In the gas phase, P has a first ionization potential of 10.49 eV as a free atom. The measured first ionization potential of Dy is 5.94 eV. The first ionization potential of Sr is 5.69 eV. The first ionization potential of Bi is 7.29 eV.